r2SCAN+rVV10 predicts that BaIn₂P₂ [#11] has a second-order elastic constant C44 of 21.0 GPa, a second-order elastic constant C55 of 24.7 GPa, a second-order elastic constant C66 of 49.4 GPa, a second-order elastic constant C15 of -9.0 GPa, a second-order elastic constant C25 of -2.5 GPa and a second-order elastic constant C35 of -14.1 GPa.
r2SCAN with HSE06 band edges gives Al-site Ru (Ru_Al) in corundum (Al₂O₃) (remark: further charges may be stable) a trap level E_t − E_v (-1/-3) of 8.07 eV and a trap depth E_c − E_t (-1/-3) of 0.02 eV.
MS0 predicts that SrZrPd₂ [#123] has a theoretical E_g of 0.00 eV.
r2SCAN+rVV10 gives Y₂MgP [#166] a width of the hyperbolic frequency range of 0.00 eV and an average interband contribution to Im(ε) in the 800–2500 nm range of 27.
r2SCAN+U predicts that Sr₄CrNb₃O₁₂ [#229] has a second-order elastic constant C11 of 340 GPa, a second-order elastic constant C12 of 105 GPa and a second-order elastic constant C44 of 84.1 GPa.
PET-OMat-S (machine-learned potential) gives Li2NbVS4 [P-6m2] (on the lattice of Li2NbVSe4) a Hill-averaged shear modulus G_H of 28.44 GPa, a polycrystalline Young's modulus (Hill) of 58.94 GPa, an elastic stiffness constant C11 of 71.02 GPa, an elastic stiffness constant C12 of -9.47 GPa, an elastic stiffness constant C13 of -2.68 GPa and an elastic stiffness constant C33 of 79.14 GPa.
DFT-r2SCAN gives Mg₂FeRh₅B₂ [#127] a V_zz at the Mg nucleus of -0.40 ×10²¹ V/m², an EFG asymmetry (Mg) of 0.01, a magnitude of C_Q(Mg) of 1.93 MHz, a highest ν_NQR(Mg) of 0.579 MHz, a V_zz at the Fe nucleus of -2.44 ×10²¹ V/m² and an EFG asymmetry (Fe) of 0.48.
DFT-r2SCAN gives BaAgCu₂ [#166] a cell volume per atom of 23.5 Å³ per atom.
r2SCAN+rVV10 with HSE06 band edges gives cubic Nb₃Ge (100) deposited on tetragonal ZnGa₂S₄ (100) (remark: this method failed a lab check: a barrier's change between two metals on one substrate) an n-type Schottky barrier height of 1.84 eV and a p-type Schottky barrier height of 1.73 eV.
r2SCAN+rVV10 predicts that a (111̄)-oriented surface of AgInTeS [#9] (Te termination above In, Te and In, from the bulk band edges) has a surface electron affinity χ of 4.66 eV.
r2SCAN+rVV10 predicts that Y2Te3 [Fddd] has a √⟨u²⟩ per Cartesian component for Y at 298 K of 0.103 Å and a √⟨u²⟩ per Cartesian component for Te at 298 K of 0.104 Å.
r2SCAN+U gives Sr₂CrUO₆ [#14] an electron effective mass of 2.10 m_0.
GW (G0W0 from r2SCAN) gives GeAsSe [#12] a theoretical minimum vertical gap between the valence and conduction bands of 1.39 eV, a quasiparticle weight at the valence band maximum of 0.77, a quasi-particle pole strength at the conduction band bottom of 0.79, a theoretical energy gap including spin-orbit interaction of 1.26 eV and a theoretical minimum vertical band gap in the presence of SOC of 1.39 eV.
BEEF-vdW gives a (100)-oriented surface of Au₂CuIn [#139] (6.3 Å film) an electronic DOS in a window of about ±0.2 eV centered on the Fermi energy of 0.343 states/eV per atom.
r2SCAN+rVV10 predicts that cubic Fe (100) on tetragonal CoGa₃ (100) has a work of interfacial separation of 3.74 J m-2 and a shortest interfacial contact distance of 2.41 Å.
DFT-r2SCAN predicts that BaNi₅Ge₃ [#63] has a ratio of absorption cross-section to particle volume for a small sphere suspended in water at wavelengths of 400 to 700 nm of 23 μm²/μm³ and a ratio of absorption cross-section to particle volume for a small sphere suspended in water at wavelengths of 700 to 1350 nm of 5.1 μm²/μm³.
vdW-DF-cx predicts that WVSTe₃ [#156] has a magnetic moment per atom of 0.13 μB/atom.
r2SCAN+U shifted to the HSE06 gap predicts that FrTlNiF₆ [#74] has a direct absorption onset at α = 1 μm⁻¹ of 3.60 eV, a theoretical absorption onset energy minus bandgap of 0.51 eV, a direct absorption onset at α = 10 μm⁻¹ of 5.45 eV, a direct absorption coefficient at 589 nm of 0.00 per μm and an ideal solar cell efficiency for a 0.5 μm thick absorber with direct absorption only of 1.2 %.
DFT-r2SCAN predicts that the (101) surface of Fe3Co4Ge [P4/mmm] (ending in FeGe over 2 Co) has a workfunction of 4.30 eV.
r2SCAN+rVV10 gives Tl₂AmP₂S₇ [#12] a theoretical E_g of 0.43 eV.
MS2 gives ZrTi₂Ni₃Si₃ [#156] (+1.5% biaxial strain in the (0001) plane) a theoretical E_g of 0.67 eV.
DFT-HSE06 predicts that CaAl2S4 [Fddd] has a theoretical E_g of 4.58 eV. Experimentally, it has a band gap of 4.63 eV (single crystal, 300 K, optical energy gap).
DFT-r2SCAN predicts that Y₂Mn₂Co₁₅ [#166] has a r²SCAN-calculated μ_0M_s of 1.51 T, a self-consistent r2SCAN anisotropy field of 2.1 T, a self-consistent r2SCAN energy-product limit of 453 kJ/m³ and a magnetic hardness parameter κ (self-consistent r2SCAN) of 0.83.
DFT-r2SCAN gives ZrTi₂SnS₈ [#12] a theoretical E_g of 0.00 eV.
DFT-HSE06 gives Tl3Ga5C6 [Pm] (remark: doubtful: it includes the strain energy of another functional's geometry) a formation energy from the elements of 1.06 eV per atom.
r2SCAN+rVV10 predicts that tetragonal ThOS (001) on cubic Si (100), coincidence cell 3 has a shortest interfacial contact distance of 2.26 Å.
GAM gives NaNO₂ [#5] a lowest zone-center optical phonon frequency (negative if imaginary) of 45.73 1/cm.
DFT-r2SCAN gives ErFe₂Ge₂C [#123] (remark: 4f moments left out; the magnetic order is undecided) a magnetic moment per atom of 0.00 μB/atom.
DFT-r2SCAN gives MnFeN₂ [#115] a cell volume per atom of 10.8 Å³ per atom.
DFT-r2SCAN gives Y2NiIr4Ge3 [P-4m2] an absolute value of the spin moment μ_S at the Ni site (SOC included) of 0.34 μB and a net spin moment with SOC of 0.42 μB per formula unit.
r2SCAN+U gives trigonal Fe₃B₇O₁₃I boracite a modulus of rigidity of 89.0 GPa, a Young modulus of 223 GPa, a ν of 0.25, a ρ of 4.16 g/cm3, a hydrostatic bulk modulus of 150 GPa and a universal anisotropy index (5G_V/G_R + K_V/K_R − 6) of 0.07.
r2SCANh predicts that beta-KSiH₃ has a cell volume per atom of 15.8 Å³ per atom. Experimentally, it has a volume of 16.26 Å³/atom (diffraction).